Laboratory data

According to lab measurements, MnSe (β, zinc blende, F-43m, 8 atoms per cell) has a volume of the unit cell of 203.3 Å³.
In the laboratory, Ba3LaRu2O9 (6H perovskite, P63/mmc, Z = 2) shows a volume of the unit cell of 461.3 Å³.
In the laboratory, FeC6SCl2O3 (P-1, Z = 4, 150 K, diffraction) shows a volume of the unit cell of 896.5 Å³.
In the laboratory, PuIn3 (partially ordered AuCu3 type, Pm-3m, 4 atoms per cell) shows a volume of the unit cell of 97.78 Å³.
In the laboratory, LuCr(BO3)2 (dolomite-type, R-3, hexagonal axes, Z = 3, 300 K, hexagonal setting, powder XRD) shows a volume of the unit cell of 299.1 Å³.
According to lab measurements, SrTb2Fe2O7 (P42/mnm, 48 atoms per cell, diffraction) has a volume of the unit cell of 596.1 Å³.
In the laboratory, LaPdO3 (Pnma, 20 atoms per cell, diffraction) shows a volume of the unit cell of 257.2 Å³.
In the laboratory, Sb2S3 (Pnma, Z = 4, X-ray diffraction) shows a volume of the unit cell of 487.7 Å³.
According to lab measurements, Ho2Sn2O7 (pyrochlore, Fd-3m, 88 atoms per cell) has a volume of the unit cell of 1125 Å³.
In the laboratory, K3TlAu5 (Imma, Z = 4, 293 K, diffraction) shows a volume of the unit cell of 929.5 Å³.
In the laboratory, H3C2N2O2 (R-3, hexagonal axes, 324 atoms per cell, 293 K, diffraction) shows a volume of the unit cell of 3050 Å³.
In the laboratory, K3NaSe2O8 (C2/c, Z = 4, diffraction) shows a volume of the unit cell of 895.6 Å³.